DFT results

| Compound | Method | Volume [Å³/atom] | expt. |
|---|---|---|---|
| α-NaFeO2-type KBiS2 | r²SCAN+rVV10 | 26.8 | volume = 27.18 Å³/atom (293 K, diffraction) |